First-principles data

Crystal & Space group & System & Theory & Remark & Result & experimental value \\
\hline
FeAsS & P21/c & -3% biaxial strain in the (100) plane & PBE & doubtful & total (electronic + ionic) dielectric constant 35 & - \\
zinc-blende ZnSe & - & -0.8% biaxial strain in the (001) plane & PBE+D3 & - & strain energy per atom 0.774 meV atom⁻¹; average in-plane normal stress (+ tensile, − compressive) -0.622 GPa & - \\
Os & P6$_{3}$/mmc, hexagonal & - & PBE & - & lowest Γ-point phonon frequency excluding acoustic modes (imaginary reported as negative) 165.8 1/cm & - \\
BaZnO2 & P3121 & - & HSE06 & - & theoretical energy band gap 4.0 eV & - \\
KLi$_{3}$TiSe$_{4}$ & R3m, rhombohedral & - & HSE06 & - & theoretical minimum direct band gap 3.51 eV & - \\
NiPa$_{2}$O$_{6}$ & P4$_{2}$/mnm, tetragonal & - & r2SCAN+U & - & maximum magnetic moment on an individual atom 1.73 Bohr magnetons; net magnetization 0.00 T; min(E$_{non}$-FM) − E$_{FM}$ -1 meV per magnetic atom & - \\
Y$_{2}$CuO$_{2}$ & I4/mmm, tetragonal & - & r²SCAN & - & crystal density 5.15 g/cm³; energy above the lowest-energy combination of other phases 166 meV atom⁻¹; crystal binding energy relative to isolated atoms 6.06 eV atom⁻¹; Fermi-level density of states 0.19 per eV per atom & - \\
Li$_{5}$SiN$_{3}$ & C222$_{1}$, orthorhombic & - & r²SCAN & - & E$_{form}$ -0.9 eV atom⁻¹ & - \\
CaMg$_{2}$Al$_{20}$ & P4/nmm, tetragonal & H interstitial ($\mathrm{H_{i}}$) & r²SCAN & - & binding energy of a single interstitial H atom 0.39 eV; change in cell volume induced by one extra hydrogen atom 1.2 Å3; change in total cell magnetisation on addition of one hydrogen atom 0.00 Bohr magnetons & - \\
half-Heusler ScNiSb & - & +2.4% uniaxial strain along [001] & PBEsol & - & lowest Γ-point phonon frequency excluding acoustic modes (imaginary reported as negative) 192.6 1/cm; mean κ$_{lat}$ (T = 300 K) 13.19 W/(m·K); lattice thermal conductivity perpendicular to the c axis at 300 K 13.74 W/(m·K); κ$_{L}$,c(300 K) 12.07 W/(m·K); average κ$_{L}$ at 300 K (isotopically pure) 13.61 W/(m·K) & unstrained ScNiSb (F-43m): thermal conductivity = 8.1 W/(m K) (295 K, measured total) \\
MnAlSb$_{2}$O$_{6}$ & P-1, triclinic & - & r2SCAN+rVV10 & - & maximum magnetic moment on an individual atom 3.20 Bohr magnetons; net magnetization 0.00 T; min(E$_{non}$-FM) − E$_{FM}$ -26 meV per magnetic atom & - \\
ordered CuIn$_{0.5}$Al$_{0.5}$O$_{2}$ & P-3m1, trigonal & - & LDA & - & effective mass of electrons 0.51 mₑ & - \\
ZrBrCl4 & P-1 & - & r²SCAN & - & electron density-of-states effective mass 4.03 mₑ; r2SCAN conduction-band effective mass in the lightest direction 0.74 mₑ; largest principal value of the conduction-band effective mass tensor 27.01 mₑ; splitting between the lowest and next conduction bands at the conduction band minimum 0.48 eV; hole density-of-states effective mass 15.67 mₑ; smallest principal effective mass of holes 12.58 mₑ & - \\
PtAlSi(111) surface & F-43m, cubic & - & RPBE & - & RPBE ΔE$_{ads}$(*H) -0.36 eV; E$_{ads}$ of CO (RPBE) -0.63 eV; E$_{ads}$(H) − E$_{ads}$(CO) (RPBE) 0.27 eV & - \\
NaHgF$_{2}$ & R-3m, rhombohedral & - & optB88-vdW & - & N(E) within ~0.2 eV of E$_{F}$ 0.233 states/eV per atom; mean magnitude of the group velocity on the Fermi surface 4.058 10⁵ m/s & - \\
CaThGa$_{4}$ & P6/mmm, hexagonal & - & r²SCAN & - & phonon-limited resistivity at 300 K along the most conductive direction (r2SCAN) 44.70 μΩ·cm; resistivity anisotropy ρ$_{max}$/ρ$_{min}$ (r2SCAN) 1.81; ρ$_{ph}$(77 K) from Ziman's formula with r2SCAN 11.01 μΩ·cm; temperature coefficient of resistivity (TCR) due to electron-phonon scattering at 300 K, calculated with r2SCAN 0.345 % per K; Drude momentum relaxation time at T = 300 K calculated with r²SCAN 8.1 fs; r2SCAN plasma frequency 3.40 eV & - \\